First-principles data

formula, symmetry, system, functional, result, experiment
potassium fluoride (KF), Fm-3m, at a pressure of 10 GPa, PET-OMAD-S (machine-learned potential), mean linear thermal expansivity at 300 K 15.50 ×10⁻⁶ K⁻¹; mode-averaged Grüneisen parameter at T = 300 K 1.488; isobaric heat capacity Cp at T = 300 K 46.18 J/(mol K); entropy (298.15 K) 55.40 J/(mol K), "KF (Fm-3m) at ambient pressure: Grüneisen parameter 1.5, heat capacity 49 J/(mol K) (300 K), standard entropy 66.55 J/(mol K) (298 K); KF (cubic, Fm-3m) at ambient pressure: linear thermal expansion coefficient 31.4 10⁻⁶/K"
Cu2MoSe4, I-42m, -, "r²SCAN+rVV10, harmonic", "edge wavenumber ratio ν_high/ν_low for the first gap in the r2SCAN lattice vibration spectrum (1 in the absence of a gap) 1.23; E_ZPE (r2SCAN) 31.3 meV atom⁻¹; lattice vibrational entropy (r2SCAN, T = 298 K) 248.5 J/(mol K)", -
samarium niobate (SmNbO4), I41/amd, -, "a learned potential, quasi-harmonic to first order, at constant pressure, on a structure that the potential relaxed and DFT didn't", heat capacity at constant pressure at 300 K by a learned potential 117.0 J/(mol K), -
δ-Al3Ni2, P-3m1, -, PET-OMAD-S (machine-learned potential), entropy (298.15 K) 118.20 J/(mol K), "standard entropy 136.5 J/(mol K) (δ, 298 K)"
hexagonal titanium diboride (TiB2), -, -, PBEsol, entropy (298.15 K) 27.279 J/(mol K), "standard entropy 28.5 J/(mol K) (hexagonal, 298 K)"
D022 titanium trialuminide (TiAl3), I4/mmm, -, PBEsol, lowest zone-center optical phonon frequency (negative if imaginary) 202.9 1/cm; mean linear thermal expansivity at 300 K 10.56 ×10⁻⁶ K⁻¹; CTE perpendicular to c at 300 K 10.68 ×10⁻⁶ K⁻¹; linear expansion coefficient α∥c at 300 K 10.33 ×10⁻⁶ K⁻¹; mode-averaged Grüneisen parameter at T = 300 K 1.494; isobaric heat capacity Cp at T = 300 K 89.92 J/(mol K), "linear thermal expansion coefficient 13.5 10⁻⁶/K, linear thermal expansion coefficient 10.65 10⁻⁶/K (293 to 1143 K), heat capacity 98.38 J/(mol K) (298 K)"
SrGa2Sn4, Pm, element: Sr, "PET-MAD, harmonic (on a structure that the potential relaxed and DFT didn't)", "upper edge divided by lower edge of the lowest-frequency gap in the phonon spectrum computed with a machine-learning force field (1 without a gap) 1.04; zero-point energy from a machine-learned potential 22.1 meV atom⁻¹; vibrational entropy at 298 K from a machine-learning potential 300.3 J/(mol K); lattice specific heat Cv at 298 K (harmonic phonons, ML potential) 168.7 J/(mol K); average vibrational frequency of Sr from a machine-learning potential 74 1/cm; rms displacement of Sr along one axis at 298 K from a machine-learned potential 0.147 angstrom", -
sodium hexafluoroaluminate (Na3AlF6), R3, -, "a learned potential, harmonic, at constant volume, on a structure that the potential relaxed and DFT didn't", "lattice specific heat Cv at 298 K (harmonic phonons, ML potential) 206 J/(mol K)", "Na3AlF6 (cryolite, P21/c): heat capacity 222 J/(mol K) (289 to 328 K, mean over the temperature range)"
BiCa6AsN2, P4/mmm, -, "a learned potential, harmonic, at constant volume, on a structure that the potential relaxed and DFT didn't", "lattice specific heat Cv at 298 K (harmonic phonons, ML potential) 224 J/(mol K)", -
Li2AuGa, F-43m, -, PBEsol, lowest zone-center optical phonon frequency (negative if imaginary) 134.1 1/cm; mean linear thermal expansivity at 300 K 21.18 ×10⁻⁶ K⁻¹; mode-averaged Grüneisen parameter at T = 300 K 1.734; isobaric heat capacity Cp at T = 300 K 92.60 J/(mol K); entropy (298.15 K) 124.28 J/(mol K), -
AlBNSb, R3m, -, PET-OMAD-S (machine-learned potential), entropy (298.15 K) 69.24 J/(mol K), -
InZr3, Pm-3m, -, "a learned potential, quasi-harmonic to first order, at constant pressure, on a structure that the potential relaxed and DFT didn't", heat capacity at constant pressure at 300 K by a learned potential 96.8 J/(mol K), -
ordered ZnS0.5Te0.5, P-4m2, -, PET-OMAD-S (machine-learned potential), lowest zone-center optical phonon frequency (negative if imaginary) 67.22 1/cm; mean linear thermal expansivity at 300 K 7.850 ×10⁻⁶ K⁻¹; mode-averaged Grüneisen parameter at T = 300 K 0.847; isobaric heat capacity Cp at T = 300 K 47.14 J/(mol K); entropy (298.15 K) 71.34 J/(mol K), -
hexagonal molybdenum phosphide (MoP), -, -, "PBEsol, quasi-harmonic to first order, at constant pressure", Cp at 300 K (PBEsol) 42.8 J/(mol K), -
dolomite MgCaC2O6, -, at a pressure of 4 GPa, PBEsol, lowest zone-center optical phonon frequency (negative if imaginary) 140.9 1/cm; mean linear thermal expansivity at 300 K 6.279 ×10⁻⁶ K⁻¹; mode-averaged Grüneisen parameter at T = 300 K 0.824; isobaric heat capacity Cp at T = 300 K 154.4 J/(mol K); entropy (298.15 K) 151.6 J/(mol K), "MgCaC2O6 (dolomite, R-3) at ambient pressure: Grüneisen parameter 1.06 (298 K), heat capacity 37.262 cal/(mol K) (298 K), standard entropy 155.18 J/(mol K) (298 K); MgCaC2O6 (dolomite, ordered, R-3) at ambient pressure: linear thermal expansion coefficient 14 10⁻⁶/K (powder, 298 to 1000 K, high P-T synchrotron X-ray diffraction)"
Al2CaSi2, P-3m1, -, PBEsol, entropy (298.15 K) 124.15 J/(mol K), -
ZnMg2Te3, I-4m2, -, PET-OMAD-S (machine-learned potential), lowest zone-center optical phonon frequency (negative if imaginary) 43.44 1/cm; mean linear thermal expansivity at 300 K 6.069 ×10⁻⁶ K⁻¹; mode-averaged Grüneisen parameter at T = 300 K 0.561; isobaric heat capacity Cp at T = 300 K 142.44 J/(mol K); entropy (298.15 K) 238.56 J/(mol K), -
AlCuKF6, P4mm, -, "a learned potential, harmonic, at constant volume, on a structure that the potential relaxed and DFT didn't", "lattice specific heat Cv at 298 K (harmonic phonons, ML potential) 183.6 J/(mol K)", -
HfRh3, Pm-3m, -, PBEsol, lowest zone-center optical phonon frequency (negative if imaginary) 135.8 1/cm; mean linear thermal expansivity at 300 K 7.967 ×10⁻⁶ K⁻¹; mode-averaged Grüneisen parameter at T = 300 K 2.166; isobaric heat capacity Cp at T = 300 K 98.84 J/(mol K); entropy (298.15 K) 136.00 J/(mol K), -
BaGaH5, F-43m, -, "a learned potential, harmonic, at constant volume, on a structure that the potential relaxed and DFT didn't", "lattice specific heat Cv at 298 K (harmonic phonons, ML potential) 90.3 J/(mol K)", -
Li4Ni3FeO8, P-1, -, "r²SCAN+U, harmonic, at constant volume", phonon heat capacity at 298 K in the harmonic approximation (r2SCAN+U) 302 J/(mol K), -
Pd3ScLu2As3, Amm2, -, "a learned potential, quasi-harmonic to first order, at constant pressure, on a structure that the potential relaxed and DFT didn't", heat capacity at constant pressure at 300 K by a learned potential 219.6 J/(mol K), -
IrMgGe, Pnma, element: Ge, "r²SCAN, harmonic, at constant volume", isochoric heat capacity at 298 K from r2SCAN harmonic lattice dynamics 69.9 J/(mol K), -
RhCuRb2Cl6, Fm-3m, -, "PBEsol, harmonic", "edge ratio ν_high/ν_low of the lowest-frequency vibrational band gap calculated with PBEsol (1 if no gap opens) 1.41; PBEsol zero-point energy 24.0 meV atom⁻¹; S_vib (298 K, PBEsol) 413 J/(mol K)", -